Calculated properties

Formula  Symmetry  Case  experiment  Functional  Calculated bandgap energy [eV]
monoclinic GaInO3  #12  -  band gap 3.3 eV (β-Ga2O3 type, approximate)  HSE06  3.51
zinc-blende TeZn  -  (001) in-plane biaxial strain of -1.5%  unstrained TeZn (zincblende, F-43m): band gap 2.3 eV  GW (G0W0 from PBE)  2.30
LuTaO4  P21  -  -  HSE06  5.27
B31 NiSi  -  under biaxial strain of -2.4% in the (010) plane, other dimensions fixed  unstrained NiSi (Pnma): band gap 0 eV (a metal, no gap)  PBEsol  0.00
PbSnO3 (lead tin oxide)  #227  -  band gap 2.8 eV (powder, UV-vis diffuse reflectance)  HSE06  0.00
Co-Ga-Al compound Co2GaAl  #123  uniaxial strain ε = +1% along [110]  -  PBEsol  0.00
Al2Ga3P3S3  #25  -  -  DD-r²SCANH with spin-orbit coupling  3.01
LiAlS2 (lithium aluminum sulfide)  #122  -  -  DD-r²SCANH  5.53
ferroelectric LiNbO3  #161  -  band gap 4.2 eV (trigonal, single crystal)  GW (G0W0 from PBE)  5.01
half-Heusler HfNiSn  #216  8 GPa  HfNiSn (F-43m): band gap 0.49 eV (roughly, above 200 K, from the activation of conduction, on a single crystal)  GW (G0W0 from PBE)  0.97
K2MoO3S  #12  -  -  HSE06  4.03
B3 BeSe  -  -  band gap 4.2 eV  PBE0@PBE  4.11
BaTe2  I4/mcm  -  -  HSE06  1.12
NiZr4S8 (nickel zirconium sulfide)  #216  -  -  r2SCAN  0.00
ZnO  F-43m  +2.4% uniaxial strain along [110], other dimensions held  unstrained ZnO (zinc blende, F-43m): band gap 3.27 eV  PBE+D3(BJ)  0.59
double perovskite Ba2MgO6Te  -  -  -  HSE06  4.11
Ag2AlBS4  #121  -  -  HSE06  2.55
wurtzite BP  #186  -  BP (adamantine, F-43m): band gap 2.0 eV (300 K)  HSE06  1.68
Li2HfCl6  P-31m  -  -  HSE06  5.44
BrOSc  #59  -  -  an optimally tuned hybrid with spin-orbit coupling  6.63
sphalerite-type CdTe  -  (001) in-plane biaxial strain of -2%  unstrained CdTe (cubic, F-43m): band gap 1.45 eV  GW (G0W0 from PBEsol)  1.32
SnWO5 (tin tungsten oxide)  #6  (001) in-plane biaxial strain of +1%  -  GW (G0W0 from PBE)  1.53
CsNaTiO3 (cesium sodium titanium oxide)  #63  -  -  HSE06  5.24
Zr-Cu compound ZrCu  #129  -  -  rev-vdW-DF2  0.00